Simulation summary

Calculations on Al3P2As (P3m1) with PET-OMAD-S (machine-learned potential) yield a standard entropy at 298.15 K of 143.16 J/(mol K).

With PET-OMAD-S (machine-learned potential), we obtain for ordered Ta0.5Nb0.5Al3 (Cmmm) an average linear CTE at room temperature of 13.23 ×10⁻⁶ K⁻¹, a heat-capacity-weighted average of the mode Grüneisen parameters at room temperature of 2.042, an isobaric heat capacity at room temperature of 90.52 J/(mol K) and a standard entropy at 298.15 K of 97.04 J/(mol K).

With r²SCAN, harmonic, we obtain for wurtzite InN (P63mc) an entropy of lattice vibrations at 298 K at the r2SCAN level of 45.2 J/(mol K), a minimum r2SCAN phonon frequency at cell-doubling zone-boundary points (negative if imaginary) of 66 cm^-1, a r2SCAN wavenumber of the highest optical mode at Γ excluding the non-analytical term of 573 cm^-1, a ⟨ωph⟩ (r2SCAN) of 331 cm^-1, a ZPVE (r²SCAN) of 61.5 meV/atom and a frequency of the most unstable phonon mode from r2SCAN (negative, or 0 if all modes are stable) of 0 cm^-1. In experiments on it, the standard entropy is 43.5 J/(mol K) (hexagonal, 298 K). In experiments on InN (F-43m), the highest zone-centre phonon is 457 cm⁻¹ (film, Raman scattering).

Calculations on CaNi2Ge2 (I4/mmm) with PET-OMAD-S (machine-learned potential) yield a lowest zone-centre optic mode frequency (negative when imaginary) of 74.64 cm^-1, an average linear CTE at room temperature of 19.42 ×10⁻⁶ K⁻¹, a heat-capacity-weighted average of the mode Grüneisen parameters at room temperature of 2.244, an isobaric heat capacity at room temperature of 121.45 J/(mol K) and a standard entropy at 298.15 K of 167.55 J/(mol K).

With PET-OMat, harmonic, on a structure that the potential relaxed and DFT didn't, we obtain for Ti2Ta3Si3 (P63/mcm) an edge ratio ν_high/ν_low of the lowest-lying vibrational band gap predicted by an ML potential (1 for a gapless spectrum) of 1.25, an EZP (ML potential) of 44.8 meV/atom and a S_vib (298 K, MLIP) of 216.0 J/(mol K).

Calculations on kyawthuite (BiSbO4) with PBEsol, harmonic, at constant volume yield a harmonic Cv(298 K) from PBEsol of 117.0 J/(mol K).

With PET-OMAD-S (machine-learned potential), we obtain for fcc Pb (at 1 GPa) an average linear CTE at room temperature of 29.19 ×10⁻⁶ K⁻¹, a heat-capacity-weighted average of the mode Grüneisen parameters at room temperature of 2.734, an isobaric heat capacity at room temperature of 26.61 J/(mol K) and a standard entropy at 298.15 K of 63.51 J/(mol K). In experiments on Pb (A1 (fcc), Fm-3m) at ambient pressure, the linear thermal expansion coefficient is 29.4 10⁻⁶/K (273 to 373 K). In experiments on Pb (Fm-3m) at ambient pressure, the Grüneisen parameter is 2.78 (at normal volume (V/V0 = 1)). In experiments on Pb (cubic, Fm-3m) at ambient pressure, the heat capacity is 26.44 J/(mol K) (298 K) and the standard entropy is 65 J/(mol K) (298 K).

With PET-OMAD, anharmonic (SCPH), on a structure that the potential relaxed and DFT didn't, we obtain for NaAgTe (Pnma) (temperature: 600) a vibrational entropy at 600 K from SCPH with a machine-learning potential of 188.7 J/(mol K) and a temperature above which the structure is dynamically stable by SCPH with a machine-learning interatomic potential of 0.0 K.